Calculated properties

Calculations on hexagonal ZIS (No. 164) (temp. 300 K) with r2SCAN+rVV10 yield a median speed (heat carriers along the best direction) of 1.8 km/s and a median lifetime (heat carriers along the best direction) of 13 ps.
With r2SCAN+rVV10, we obtain for C10H12N2O3 (No. 4) an energy above hull of 133 meV/atom, a cohesive energy of 4.90 eV/atom and a density of 1.33 g/cm³.
With r²SCAN, we obtain for a single zirconium impurity atom in dinickel silicide (No. 62) (remark: it replaces Si; with a chemical potential of -1.27 eV for the replaced atom) a heat of solution from its element of -0.02 eV.
Calculations on nickel sesquioxide (No. 148) with r2SCANh yield a calculated least direct gap of 2.01 eV, a density of 6.15 g/cm³ and an energy above competing phases of 38 meV/atom. When Ni2O3 (phase not stated) is measured, the density is 4.84 g/cm³.
Calculations on C4H3N3O4 (No. 14) with HSE yield a calculated least direct gap of 3.93 eV and a calculated band gap with spin-orbit coupling of 3.80 eV.
Calculations on wolframite-type zinc tungstate (uniaxial [001] strain of +2%) with SevenNet-0 (machine-learned potential) yield a volume of 12 Å³ per atom. As measured, unstrained ZnWO4 (P2/c) has a volume of 11.07 Å³/atom (293 K, diffraction).
Calculations on Sc2HfCo (Pnma) with r²SCAN yield a states at the Fermi level per eV per atom of its element (Sc 3d) of 0.76, a states at the Fermi level per eV per atom of its element (Hf 5d) of 1.07 and a states at the Fermi level per eV per atom of its element (Co 3d) of 0.55.
Calculations on KIrS2 (R3m) (+3% uniaxial strain along [0001], other dimensions held) with DFT-LDA yield an energy relative to the unstrained cell of 5.615 meV/atom and a uniaxial stress, positive in tension of 3.040 GPa.
Calculations on UPtGe (No. 44) with r²SCAN yield a mean Bader charge (U) of 1.61 e, a mean Bader charge (Pt) of -1.31 e and a mean Bader charge (Ge) of -0.30 e.
With r²SCAN, we obtain for Ba5Ho8Zn4O21 (I4/m) a mean electron effective mass of 2.20 electron masses.
With r²SCAN, we obtain for K2RuBr2F4 (No. 12) an electron mass (at 20° from the normal to the ab plane) of 8.0 m_e, an electron mass (along b) of 16 m_e and an electron mass (along [10−1]) of 41 m_e.
With r2SCAN+U, we obtain for Sr2MnTaO6 (No. 14) an electrons per atom (filled shells, Mn 3d) of 4.9, a band centre from the valence band top (filled shells, Mn 3d) of -4.09 eV, an electrons per atom (filled shells, Ta 5d) of 2.4, a band centre from the valence band top (filled shells, Ta 5d) of -4.87 eV, an electrons per atom (filled shells, O 2p) of 5.1 and a band centre from the valence band top (filled shells, O 2p) of -3.41 eV.